First-principles data

When CsTlCuCl4 (P21/m, monoclinic) is calculated with r²SCAN+rVV10 shifted to the HSE06 gap, the zero-frequency electronic refractive index is 1.88, the ε_inf is 3.55, the index of refraction n for 589 nm light is 2.14, the zero-frequency electronic birefringence Δn(0) is 0.055, the Δn(589 nm) is 0.461 and the direct optical absorption onset E_onset at 1 μm⁻¹ is 2.03 eV.

When WSe2(0001) [P63/mmc]/SrGeTeO6(0001) [P312] is calculated with r²SCAN+rVV10, the ideal work of separation (W_sep) is 0.32 J/m^2, the shortest distance across the interface is 3.13 angstrom and the interface dipole is 0.43 eV.

We ran r2SCAN meta-GGA on Pd2Se3 (R-3c, rhombohedral) and found that its optical absorption per unit volume of a small spherical particle in water between 400 and 700 nm is 17 μm²/μm³ and its optical absorption per unit volume of a small spherical particle in water between 700 and 1350 nm is 5.9 μm²/μm³.

We ran r²SCAN + SOC on electrons in the conduction band of BaSr2Hf2O7 (I4/mmm, tetragonal) and found that its thermopower at 300 K for a doping level of 1e+18 cm⁻³ is -476 uV/K, its thermopower at 300 K for a doping level of 1e+19 cm⁻³ is -279 uV/K, its thermopower at 300 K for a doping level of 1e+20 cm⁻³ is -95 uV/K and its thermopower at 300 K for a doping level of 1e+21 cm⁻³ is -21 uV/K.

We ran r2SCAN meta-GGA on NaBaZr2F11 (I41/a, tetragonal) and found that its energy separation between the two highest valence bands is 0.00 eV.

We ran r2SCAN meta-GGA on Ni5Pt (P-62m) and found that its volume per atom is 11.5 Å³ per atom.

We ran r²SCAN shifted to the HSE06 gap on Ag2NiTi2S6 (P-31m, trigonal) and found that its refractive index perpendicular to the c axis at 589 nm is 3.59 and its refractive index along the c axis at 589 nm is 4.55.

We ran r2SCAN meta-GGA on Hf8Ti2FeSb5 (I422, tetragonal) and found that its intraband plasma frequency is 2.28 eV, its Fermi velocity vF (rms) is 2.42 ×10⁵ m/s, its ρλ is 25.3 ×10⁻¹⁶ Ω m², its smallest principal plasma frequency is 1.63 eV, its ħω_p (max) is 3.20 eV and its resistivity × MFP along the best axis is 13.7 ×10⁻¹⁶ Ω m².

We ran r2SCAN meta-GGA on PdPtAgSn (F-43m, cubic) and found that its DOS at the Fermi level (SOC included) is 0.38 per eV per atom.

When C2H3CuN4S (P21/c) is calculated with r²SCAN + SOC, the spin splitting of the valence band is 0.00 meV, the valence-band spin-splitting coefficient α is 0.00 eV Å, the conduction-band spin splitting is 0.00 meV and the k-linear conduction-band spin-splitting coefficient is 0.00 eV Å.

We ran r²SCAN + SOC on K2PtC2 (P-3m1, trigonal) (remark: The undoped crystal's own electrons and holes change the coefficient by 10 μV/K or more up to 10¹⁸ per cm³ at 600 K and up to 10¹⁹ at 900 K, and the second set's often at heavier doping and lower temperature too. Those values hang on the gap, and on giving electrons and holes the same relaxation time. r2SCAN usually makes a gap too narrow. HSE06 gives these bands a gap of 1.32 eV) and found that its conductivity-to-relaxation-time ratio (undoped, a direction, 600 K) is 0.0032 ×10¹⁸ per Ω m s, its conductivity-to-relaxation-time ratio (undoped, a direction, 900 K) is 0.061 ×10¹⁸ per Ω m s, its undoped conductivity σ along lattice vector c divided by scattering time τ at 600 K is 0.038 ×10¹⁸ per Ω m s and its undoped conductivity σ along lattice vector c divided by scattering time τ at 900 K is 0.76 ×10¹⁸ per Ω m s.

When Ta2TiNb3C6 (P3m1, trigonal) is calculated with GGA-PBEsol, the formation energy per atom is -0.04 eV/atom.

When LaIn14As (P4/mmm, tetragonal) is calculated with r²SCAN+rVV10, the ratio of the two largest principal plasma energies (smaller/larger) is 1, the solar absorptance of a flat surface is 13 %, the light transmittance τv of a layer of thickness 10 nm under daylight illumination is 16 %, the plasmonic quality factor −ε1/ε2 at 532 nm is 2.40, the reflectivity at 532 nm is 87 % and the ΔR between polarizations at 532 nm is 1 points.

When Rb2PuO2Cl4 (C2/m) is calculated with r²SCAN+U, the volume per atom is 27.2 Å³ per atom. As measured, it has a volume of 26.12 Å³/atom (100 K, diffraction).

We ran r²SCAN with HSE06's shift on amorphous germanium-silicon-selenium (8 at.% Ge, 29 at.% Si and 63 at.% Se) (remark: a learned potential made the glass) and found that its real part of the refractive index at 1550 nm is 2.217.

We ran r2SCAN meta-GGA on La3CuAs2Te2 (Fdd2, orthorhombic) and found that its shear modulus is 31 GPa and its Young's modulus (Y) is 78 GPa.

When Cu(HSO4)2 (cupric bisulfate) (P21/c, monoclinic) is calculated with HSE06 hybrid DFT, the calculated band gap is 4.14 eV.

When O vacancy in K3Sm(PO4)2 (P21/m) (site 2e at 0.94 0.25 0.9) is calculated with DD-RSH-CAM (remark: further charges may be stable; By its imaginary polar vibration the perfect crystal would distort at 0 K, and these numbers are for the undistorted form; 4f levels left out), the (2+/+) CTL above the VBM is 3.60 eV, the (2+/+) CTL below the CBM is 5.70 eV, the (+/0) CTL above the VBM is 4.45 eV and the (+/0) CTL below the CBM is 4.85 eV.

When D019 Ni3In (+1.5% biaxial strain parallel to (11-20)) is calculated with GGA-PBEsol (remark: without LO-TO splitting), the ω_max(Γ) is 263 cm^-1.

When PdNb2S4Se2 (C2/m, monoclinic) (+1% [010] uniaxial strain) is calculated with rVV10, the frequency of the lowest Γ-point optical mode (negative values denote imaginary frequencies) is 72.67 cm^-1.

When Ce2Th3PuP6 (C2/m, monoclinic) is calculated with r2SCAN meta-GGA, the DOS at the Fermi level (SOC included) is 0.82 per eV per atom.

We ran HSE06 hybrid DFT on CuNiCoF6 (C2/c, monoclinic) and found that its calculated direct band gap is 4.02 eV.

When TaWTi (Amm2) is calculated with SevenNet-0 (machine-learned potential), the G_VRH is 36.50 GPa, the aggregate Young's modulus Y (VRH) is 103.4 GPa, the VRH Poisson's ratio is 0.416, the longitudinal sound speed in the polycrystalline material is 4.330 km/s, the polycrystalline transverse sound velocity is 1.643 km/s and the Debye characteristic temperature from elastic data is 216.3 K.

When Zr6RuOs2 (I4/mmm, tetragonal) is calculated with revTPSS, the formation energy per atom is -0.35 eV/atom.